Calculated properties

cadmium tin diphosphide chalcopyrite was studied in r2SCAN0, where its theoretical direct gap E$_g$^dir equals 2.08 eV. Experimentally, it has a band gap of 1.16 eV (300 K, reflectance spectra). CsHg$_3$Br$_7$ (C2/m, no. 12) was studied in HSE06 hybrid DFT, where its theoretical direct gap E$_g$^dir equals 2.86 eV, its theoretical energy gap including spin-orbit interaction equals 2.70 eV and its theoretical E$_g$^dir (with SOC) equals 2.79 eV. BeCdSn$_2$As$_4$ (I$\bar{4}$, no. 82) was studied in GW (G0W0@r2SCAN), where its theoretical direct gap E$_g$^dir equals 0.85 eV, its spectral weight of the quasiparticle peak at the VBM equals 0.75, its Z(CBM) equals 0.76, its theoretical energy gap including spin-orbit interaction equals 0.75 eV and its theoretical E$_g$^dir (with SOC) equals 0.75 eV. Within r2SCAN+rVV10, RuSe$_2$Br$_6$ (C2/m, no. 12) is found to have a theoretical direct gap E$_g$^dir of 1.44 eV. Ra4NiRe2O12 (R-3m) was studied in r2SCAN+U, where its theoretical direct gap E$_g$^dir equals 2.48 eV and its theoretical energy gap including spin-orbit interaction equals 2.40 eV. K$_3$NaSn$_3$Se$_8$ (P4/nbm, no. 125) was studied in r2SCAN+rVV10, where its theoretical direct gap E$_g$^dir equals 1.84 eV. Within HSE06 hybrid DFT, C13H18N4S (P-1) is found to have a theoretical direct gap E$_g$^dir of 4.71 eV and a theoretical energy gap including spin-orbit interaction of 4.70 eV. Within HSE06 hybrid DFT, C10H24Br6Ga2P2 (P-1) is found to have a theoretical direct gap E$_g$^dir of 5.36 eV and a theoretical energy gap including spin-orbit interaction of 5.30 eV. CH4LaNaO7P2 (P21/c) was studied in HSE06 hybrid DFT, where its theoretical direct gap E$_g$^dir equals 7.05 eV and its theoretical energy gap including spin-orbit interaction equals 7.02 eV. famatinite-type In$_{0.75}$Ga$_{0.25}$As was studied in HSE06 hybrid DFT, where its theoretical direct gap E$_g$^dir equals 0.53 eV and its theoretical energy gap including spin-orbit interaction equals 0.40 eV. Measurements on In0.75Ga0.25As (alloy, F-43m) find a band gap of 0.57 eV (13 K, photoluminescence). Within HSE06 hybrid DFT, MnSbSe$_2$Br (Pnma, no. 62) is found to have a theoretical direct gap E$_g$^dir of 2.28 eV and a theoretical energy gap including spin-orbit interaction of 1.96 eV. ScTiO3 (R-3) was studied in r2SCAN+U, where its theoretical direct gap E$_g$^dir equals 1.43 eV. Ga4SnS7 (Pc) (on the r2SCAN structure) was studied in evGW0, where its theoretical direct gap E$_g$^dir equals 4.14 eV. Experimentally, it has a band gap of 3.1 eV. CsKMg$_2$As$_2$ (P4mm, no. 99) was studied in HSE06 hybrid DFT, where its theoretical direct gap E$_g$^dir equals 1.90 eV and its theoretical energy gap including spin-orbit interaction equals 1.71 eV. Within HSE06 hybrid DFT, Sr2YAlS5 (Cmc21) is found to have a theoretical direct gap E$_g$^dir of 3.30 eV and a theoretical energy gap including spin-orbit interaction of 3.11 eV. Within HSE06 hybrid DFT, NaLi$_5$Br$_6$ (C2/m, no. 12) is found to have a theoretical direct gap E$_g$^dir of 6.00 eV, a theoretical energy gap including spin-orbit interaction of 5.81 eV and a theoretical E$_g$^dir (with SOC) of 5.81 eV. Ag$_2$HgGeTe$_4$ (I$\bar{4}$, no. 82) was studied in HSE06 hybrid DFT, where its theoretical direct gap E$_g$^dir equals 0.55 eV. Within HSE06 hybrid DFT, CsYMnCl6 (P312) is found to have a theoretical direct gap E$_g$^dir of 5.50 eV. PrSm$_3$S$_6$ (P2$_1$/m, no. 11) was studied in HSE06 hybrid DFT (remark: 4f levels left out), where its theoretical direct gap E$_g$^dir equals 1.78 eV. C$_5$H$_7$FO$_4$ (P2$_1$/c, no. 14) was studied in HSE06 hybrid DFT, where its theoretical direct gap E$_g$^dir equals 6.63 eV and its theoretical energy gap including spin-orbit interaction equals 6.62 eV. ErYCu$_2$O$_2$S$_2$ (P4mm, no. 99) was studied in HSE06 hybrid DFT (remark: 4f levels left out), where its theoretical direct gap E$_g$^dir equals 2.67 eV. Hf$_3$Ni$_4$Bi$_4$ (I$\bar{4}$2m, no. 121) was studied in HSE06 hybrid DFT, where its theoretical direct gap E$_g$^dir equals 1.15 eV, its theoretical energy gap including spin-orbit interaction equals 0.56 eV and its theoretical E$_g$^dir (with SOC) equals 1.05 eV. ZnBeSe2 (I-42d) was studied in GW (G0W0@r2SCAN), where its theoretical direct gap E$_g$^dir equals 4.08 eV, its spectral weight of the quasiparticle peak at the VBM equals 0.80, its Z(CBM) equals 0.82, its theoretical energy gap including spin-orbit interaction equals 3.96 eV and its theoretical E$_g$^dir (with SOC) equals 3.96 eV. C$_6$H$_{18}$Cl$_3$InO$_3$S$_3$ (P$\bar{1}$, no. 2) was studied in HSE06 hybrid DFT, where its theoretical direct gap E$_g$^dir equals 5.58 eV and its theoretical energy gap including spin-orbit interaction equals 5.55 eV. cubic Rb$_3$Bi (Fm$\bar{3}$m, no. 225) was studied in HSE06 hybrid DFT, where its theoretical direct gap E$_g$^dir equals 0.78 eV, its theoretical energy gap including spin-orbit interaction equals 0.20 eV and its theoretical E$_g$^dir (with SOC) equals 0.33 eV. Within HSE06 hybrid DFT, CsPbVSe4 (P212121) is found to have a theoretical direct gap E$_g$^dir of 1.74 eV and a theoretical energy gap including spin-orbit interaction of 1.58 eV. Li$_2$PbGeS$_4$ (I$\bar{4}$2m, no. 121) was studied in HSE06 hybrid DFT, where its theoretical direct gap E$_g$^dir equals 3.10 eV, its theoretical energy gap including spin-orbit interaction equals 2.15 eV, its mass per unit volume equals 4.21 g/cm^3 and its energy relative to competing phases equals -10 meV per atom. In the lab, Li2PbGeS4 (I-42m) shows a band gap of 2.41 eV (tetragonal) and a density of 4.244 g/cm³ (tetragonal, 173 K, calculated from X-ray cell). KMgBi (P4/nmm, no. 129) was studied in HSE06 hybrid DFT, where its theoretical direct gap E$_g$^dir equals 1.05 eV, its theoretical energy gap including spin-orbit interaction equals 0.44 eV and its theoretical E$_g$^dir (with SOC) equals 0.44 eV. When it is measured, the band gap is 0.02 eV (single crystal, 5.2 K, scanning tunnelling spectroscopy). NaTlTa$_2$O$_6$ (Pnma, no. 62) was studied in r2SCANh, where its theoretical direct gap E$_g$^dir equals 2.20 eV, its theoretical energy gap including spin-orbit interaction equals 2.06 eV, its mass per unit volume equals 7.82 g/cm^3 and its energy relative to competing phases equals 59 meV per atom. C10H6Cl4CuF2N2 (P-1) was studied in r2SCAN+rVV10, where its theoretical direct gap E$_g$^dir equals 1.56 eV. Within HSE06 hybrid DFT, Cu$_2$SiTe$_3$ (Fdd2, no. 43) is found to have a theoretical direct gap E$_g$^dir of 0.84 eV, a theoretical energy gap including spin-orbit interaction of 0.64 eV and a theoretical E$_g$^dir (with SOC) of 0.67 eV. Within r2SCANh, Bi$_{12}$SiO$_{20}$ (bismuth silicon oxide) (I23, no. 197) is found to have a theoretical direct gap E$_g$^dir of 3.94 eV, a theoretical energy gap including spin-orbit interaction of 3.26 eV, a mass per unit volume of 9.14 g/cm^3 and an energy relative to competing phases of -11 meV per atom. As measured, it has a band gap of 3.25 eV (sillenite, single crystal) and a density of 9.21 g/cm³ (cubic, single crystal).